Calculated properties

We ran PET-OMAD-S (machine-learned potential) on HfTiCN (P4/mmm, tetragonal) (remark: without LO-TO splitting) and found that its highest phonon wavenumber at q = 0 (without LO–TO splitting) is 667 cm⁻¹. We ran PBEsol on cubic trilithium bismuthide (remark: without LO-TO splitting) and found that its highest phonon wavenumber at q = 0 (without LO–TO splitting) is 323 cm⁻¹. When NbZr2CN2 (P-3m1, trigonal) is calculated with PBEsol (remark: without LO-TO splitting), the highest phonon wavenumber at q = 0 (without LO–TO splitting) is 610 cm⁻¹. We ran r2SCAN on TiTaGe2Si2 (F222, orthorhombic) (remark: without LO-TO splitting) and found that its highest phonon wavenumber at q = 0 (without LO–TO splitting) is 365 cm⁻¹. We ran PET-OMat-S (machine-learned potential) on PdRuSi2 (P4/mmm, tetragonal) (remark: without LO-TO splitting) and found that its highest phonon wavenumber at q = 0 (without LO–TO splitting) is 376 cm⁻¹. We ran LDA on iridium monosilicide (P2_13, cubic) (remark: without LO-TO splitting) and found that its highest phonon wavenumber at q = 0 (without LO–TO splitting) is 365 cm⁻¹. We ran PBEsol on pyrite ferrous disulfide (Pa-3, cubic) (remark: without LO-TO splitting) and found that its highest phonon wavenumber at q = 0 (without LO–TO splitting) is 442 cm⁻¹. Experiment gives it a highest zone-centre phonon of 430 cm⁻¹ (pyrite, cubic, single crystal, 300 K, micro-Raman). When AgSrTeF (P4/nmm, tetragonal) is calculated with PET-OMAD-S (machine-learned potential) (remark: without LO-TO splitting), the highest phonon wavenumber at q = 0 (without LO–TO splitting) is 249 cm⁻¹. When AlRu2Ta3 (P4/mmm, tetragonal) is calculated with r2SCAN (remark: without LO-TO splitting), the highest phonon wavenumber at q = 0 (without LO–TO splitting) is 291 cm⁻¹. We ran PET-OMAD-S (machine-learned potential) on hexagonal niobium diboride (at 2 GPa) (remark: without LO-TO splitting) and found that its highest phonon wavenumber at q = 0 (without LO–TO splitting) is 772 cm⁻¹. We ran r2SCAN on thallium gallium selenide (I4/mcm, tetragonal) (remark: without LO-TO splitting) and found that its highest phonon wavenumber at q = 0 (without LO–TO splitting) is 273 cm⁻¹. We ran r2SCAN on rubidium hexafluoroantimonate (R-3, rhombohedral) (remark: without LO-TO splitting) and found that its highest phonon wavenumber at q = 0 (without LO–TO splitting) is 638 cm⁻¹.